monoclinic BaSbF7 [P21/c] by HSE06 hybrid DFT -> computed minimum vertical gap between the valence and conduction bands 5.17 eV, bandgap calculated with spin–orbit coupling (SOC) 5.16 eV, computed smallest direct gap including spin–orbit coupling (SOC) 5.16 eV
BaSrCa2Se4 [P2/m] by HSE06 hybrid DFT -> computed minimum vertical gap between the valence and conduction bands 2.83 eV, bandgap calculated with spin–orbit coupling (SOC) 2.68 eV, computed smallest direct gap including spin–orbit coupling (SOC) 2.70 eV
Zn2InAsO6 [C2/c] by HSE06 hybrid DFT -> computed minimum vertical gap between the valence and conduction bands 3.35 eV, bandgap calculated with spin–orbit coupling (SOC) 3.23 eV
cubic Mg3SbN [Pm-3m] by r2SCAN meta-GGA -> computed minimum vertical gap between the valence and conduction bands 1.35 eV; vs measured: Mg3SbN (Pm-3m): smallest direct gap = 1.3 eV (film, 295 K, optical absorption onset)
RbAg2ThCl8 [P-1] by HSE06 hybrid DFT -> computed minimum vertical gap between the valence and conduction bands 0.44 eV, bandgap calculated with spin–orbit coupling (SOC) 0.43 eV
beta-SnS [Cmcm] by HSE06 hybrid DFT -> computed minimum vertical gap between the valence and conduction bands 1.11 eV; vs measured: SnS (orthorhombic, Pnma): smallest direct gap = 1.3 eV (approximate)
triclinic C12H11Br2NO2 [P-1] by r²SCAN+rVV10 -> computed minimum vertical gap between the valence and conduction bands 2.22 eV
FeRhO2(SO4) [Fddd] by r²SCAN+U+rVV10 -> computed minimum vertical gap between the valence and conduction bands 0.93 eV
rhombohedral KPbLaSn2Te5 [R3m] by HSE06+D3 -> computed minimum vertical gap between the valence and conduction bands 1.14 eV, density ρ 6.24 g/cc
orthorhombic CeTeI [Pmmn] by HSE06 hybrid DFT -> computed minimum vertical gap between the valence and conduction bands 2.61 eV
CaY2F8 [P4/mmm] by r2SCAN meta-GGA -> computed minimum vertical gap between the valence and conduction bands 7.63 eV
triclinic KAsClF3 [P-1] by HSE06 hybrid DFT -> computed minimum vertical gap between the valence and conduction bands 5.89 eV, bandgap calculated with spin–orbit coupling (SOC) 5.76 eV
tetragonal BaCu4TiO(PO4)4 [P4212] by HSE06 hybrid DFT -> computed minimum vertical gap between the valence and conduction bands 4.25 eV
monoclinic Sr3MoO6 [C2/m] by HSE06 hybrid DFT -> computed minimum vertical gap between the valence and conduction bands 3.80 eV, bandgap calculated with spin–orbit coupling (SOC) 3.59 eV
FrTl4Cl5 [Immm] by HSE06 hybrid DFT -> computed minimum vertical gap between the valence and conduction bands 3.63 eV, bandgap calculated with spin–orbit coupling (SOC) 3.34 eV, computed smallest direct gap including spin–orbit coupling (SOC) 3.40 eV
β-SeO2 [Pmc21] by GW (G0W0@r²SCAN) -> computed minimum vertical gap between the valence and conduction bands 6.17 eV, renormalisation factor Z at the valence-band maximum 0.76, quasiparticle renormalization factor Z at the CBM 0.81, bandgap calculated with spin–orbit coupling (SOC) 5.90 eV, computed smallest direct gap including spin–orbit coupling (SOC) 6.14 eV
monoclinic Cs2VCl4F2 [C2/m] by r²SCAN+U+rVV10 -> computed minimum vertical gap between the valence and conduction bands 1.65 eV
trigonal LiMgScBr6 [P-31c] by HSE06 hybrid DFT -> computed minimum vertical gap between the valence and conduction bands 4.37 eV, bandgap calculated with spin–orbit coupling (SOC) 4.15 eV, computed smallest direct gap including spin–orbit coupling (SOC) 4.24 eV
C13H18N4O2S [P-1] by HSE06 hybrid DFT -> computed minimum vertical gap between the valence and conduction bands 4.41 eV, bandgap calculated with spin–orbit coupling (SOC) 4.38 eV
monoclinic C13H20N2O5 [C2/c] by HSE06 hybrid DFT -> computed minimum vertical gap between the valence and conduction bands 4.43 eV, bandgap calculated with spin–orbit coupling (SOC) 4.41 eV
Rb4GaCl5 [I4] by HSE06 hybrid DFT -> computed minimum vertical gap between the valence and conduction bands 4.82 eV, bandgap calculated with spin–orbit coupling (SOC) 4.79 eV
orthorhombic MnTi2O5 [Cmcm] by HSE06 hybrid DFT -> computed minimum vertical gap between the valence and conduction bands 2.97 eV, density ρ 4.09 g/cc, formation energy with respect to competing phases 9 meV per atom
tetragonal ordered CdTe0.2S0.8 [I-4m2] by HSE06 hybrid DFT -> computed minimum vertical gap between the valence and conduction bands 1.43 eV, bandgap calculated with spin–orbit coupling (SOC) 1.20 eV, computed smallest direct gap including spin–orbit coupling (SOC) 1.20 eV; vs measured: CdTe0.2S0.8 (alloy, wurtzite, P63mc): optical gap = 2.0 eV (film, direct allowed transition, optical transmission)
monoclinic ordered In0.25Ga0.75S [P21/m] by HSE06 hybrid DFT -> computed minimum vertical gap between the valence and conduction bands 2.41 eV